Calculated properties

According to DD-RSH-CAM, Nb_Zr in orthorhombic SrZrO3 (Pnma, orthorhombic) has a trap level Et − Ev (+/0) of 4.86 eV, a trap depth Ec − Et (+/0) of 1.73 eV, a trap level Et − Ev (0/-) of 5.37 eV, a trap depth Ec − Et (0/-) of 1.22 eV, a trap level Et − Ev (-/2-) of 5.95 eV and a trap depth Ec − Et (-/2-) of 0.64 eV.
At the HSE06 level, tetragonal ordered In0.5Ga0.5N (P-4m2, tetragonal) (P = 5 GPa) shows a computed band gap of 1.52 eV. In experiments on In0.5Ga0.5N (alloy, wurtzite, P63mc), the band gap is 1.75 eV (film, 295 K, optical absorption).
According to r2SCAN+rVV10, BaLaCuS3 (Pnma) has a me* of 0.67 m_e.
At the r²SCAN level, orthorhombic La5Sn2Si (Pbam, orthorhombic) shows a saturation magnetisation μ_0M_s of 0.12 T and a spin polarization ratio at the Fermi level of 34 %.
At the r²SCAN level, monoclinic Zr2Pt2SnGe (Pm, monoclinic) shows an energy offset between the first and second valence bands of 0.00 eV.
At the r2SCAN+SOC level, Sr3SiO5 (P4/ncc) shows a r²SCAN bandgap including SOC of 4.65 eV.
At the r2SCAN+rVV10 level, rhombohedral Rb2K2ZnSb2 (R-3m, rhombohedral) shows an average Bader volume of Rb of 34.6 Å³, an average Bader volume of K of 27.3 Å³, an average Bader volume of Zn of 30.5 Å³ and an average Bader volume of Sb of 69.6 Å³.
At the r²SCAN level, cubic TiRuRhAl (F-43m, cubic) (at 600 kelvin) shows a median mean free path (MFP) of heat-conducting phonons of 21 nm, a median phonon group velocity (heat-carrying modes) of 3.2 km s⁻¹ and a thermal-conductivity-weighted median phonon lifetime of 6.8 ps.
According to r2SCAN+rVV10, Cmcm La3TaO7(110) on F-43m GaAs(111)B has a work of separation of 1.56 J m⁻², a shortest nearest-neighbor distance across the interface of 1.79 Å and an interfacial dipole shift of -2.81 eV.
According to r²SCAN, rhombohedral Ag7Nb(SO4)6 (R-3, rhombohedral) has a formation energy per atom of -1.26 eV/atom.
According to r²SCAN, tetragonal FeRh4ZnGa2 (P4/mmm, tetragonal) has a CIELAB lightness L* of 79, a CIELAB a* of 0.00, a b* coordinate in CIELAB colour space of 1 and a CIELAB chroma of 1.
According to r²SCAN, hexagonal CePd2Ga3 (P6/mmm, hexagonal) has a Re(ε) at 633 nm of -5.3 and an imaginary part of the dielectric constant at a wavelength of 633 nm of 14.
According to PET-OMat-S (machine-learned potential), Pt substituting for Pd in TiPdTe4 (P-3m1) (1 in 4) (remark: doubtful: it includes the strain energy of another functional's geometry) has a substitution energy E_sub of -0.33 eV.
According to r²SCAN, tetragonal Ba2ZnAl (P4/mmm, tetragonal) has a formation energy per atom of -0.11 eV/atom.
According to r2SCAN+rVV10, a tetragonal Sn (110)/trigonal Te (10-10) junction has a shortest nearest-neighbor distance across the interface of 2.93 Å and an interfacial dipole shift of -0.05 eV.
According to PET-OMat-S (machine-learned potential), Ba2Au (Amm2) has a lowest zone-center optical phonon frequency (negative if imaginary) of 47.86 cm-1.
At the r²SCAN level, monoclinic Ca2Ir2ZnGa3 (Cm, monoclinic) shows a 3d-projected local density of states at the Fermi level per eV per calcium atom of 0.31, a 5d-projected local density of states at the Fermi level per eV per iridium atom of 0.47, a 3d-projected local density of states at the Fermi level per eV per zinc atom of 0.014, a 4s-projected local density of states at the Fermi level per eV per gallium atom of 0.048 and a 4p-projected local density of states at the Fermi level per eV per gallium atom of 0.52.
At the r²SCAN level, rhombohedral MoB3 (R-3m, rhombohedral) shows a phonon energy ħω below which 50% of the resistivity ρ(77 K) arises of 28 meV.
According to r²SCAN, tetragonal WNiPt6 (I4/mmm, tetragonal) (remark: metallic, and in good metals electrons carry most of the heat) has a ratio of bulk to shear moduli (K/G) of 3.21, a longitudinal elastic wave velocity (vl) of 4.40 km s⁻¹, a sound velocity vT (shear mode) of 2.06 km s⁻¹, a Debye sound velocity vD of 2.32 km s⁻¹, a Debye temperature TD of 282 K and a minimum lattice contribution to the thermal conductivity of 0.79 W/(m K).
At the r²SCAN level, tetragonal ZrTiAs (I4/mmm, tetragonal) shows a direction-averaged coefficient of linear thermal expansion (CLTE) at 300 K of 7.9 10⁻⁶/K, an average linear thermal expansion coefficient between 300 and 1000 K of 8.5 10⁻⁶/K, a mean linear CTE at 300 K (full QHA) of 8.2 10⁻⁶/K, an electronic contribution to the CTE of 0.1 10⁻⁶/K, a Grüneisen parameter γ at 300 K of 1.55 and a thermal pressure coefficient at 300 K of 3.4 MPa/K.
At the r2SCAN shifted to the HSE06 gap level, La3BeInS7 (P63) shows a zero-frequency electronic refractive index of 2.52, an ε∞ of 6.34, a refractive index at a wavelength of 589 nm of 2.68, a Δn(λ → ∞) of 0.008, a birefringence (λ = 589 nm) of 0.017 and a lowest photon energy with direct absorption coefficient α_dir ≥ 1 μm⁻¹ of 2.71 eV.
At the r²SCAN level, Y3O4Br (Cmcm) shows a computed band gap of 4.97 eV.
At the r²SCAN level, monoclinic Pd3Au8 (C2/m, monoclinic) shows a plasma energy ħω_p of 6.21 eV, a r.m.s. Fermi speed of 9.79 ×10⁵ m/s, a λ × ρ0 of 13.0 ×10⁻¹⁶ Ω m², a smallest principal plasma frequency of 5.75 eV, a maximum Drude plasma frequency of 7.00 eV and a ρ × λ (best axis) of 10.5 ×10⁻¹⁶ Ω m².
According to r²SCAN, orthorhombic TlWAsO6 (Ima2, orthorhombic) has a me*[010] of 0.84 m_e, an electron effective mass along [100] of 1.7 m_e and a me* along c of 2.1 m_e.
At the r2SCAN+rVV10 shifted to the HSE06 gap level, C9H11NO3S (P-1) shows a lowest photon energy with direct absorption coefficient α_dir ≥ 1 μm⁻¹ of 3.39 eV, a computed absorption onset relative to the band gap of 0.16 eV, a lowest photon energy with direct absorption coefficient α_dir ≥ 10 μm⁻¹ of 6.02 eV, an α_dir(589 nm) of 0.00 per μm and a photovoltaic efficiency limit of a 0.5 μm film from direct optical transitions of 1.2 %.
At the r2SCAN+rVV10 level, trigonal ZnRe2O8 (P-3m1, trigonal) shows a density of 5.54 g/cc. When ZnRe2O8 (phase not stated) is measured, the density is 5.46 g/cm³.
According to HSE06, trigonal BaInP (P3m1, trigonal) has a computed Eg^dir of 0.78 eV and a computed band gap including spin-orbit coupling of 0.75 eV.
According to r²SCAN, trigonal LiAgPtF6 (P-31c, trigonal) has an ab-plane effective electron mass of 8.4 m_e and a me* along c of 2.5 m_e.
At the r²SCAN level, Hf3Rh5 on SiGe(001) shows an interface energy per unit area of 0.37 J m⁻².
At the r²SCAN level, tetragonal Pd2CuAl4 (P4/mmm, tetragonal) shows a bulk modulus of 138 GPa.
According to r2SCAN+rVV10, triclinic CaMg5(CO3)(PO4)3(OH) (P-1, triclinic) has an E_hull of 0.0 meV per atom, an E_coh of 5.62 eV/atom and a density of 3.06 g/cc. Measurements on CaMg5(CO3)(PO4)3(OH) (P-1) find a density of 3.01 g/cm³ (heneuite, calculated from X-ray cell).
According to r²SCAN, monoclinic BaAu2Al3 (C2/m, monoclinic) has a formation energy per atom of -0.55 eV/atom.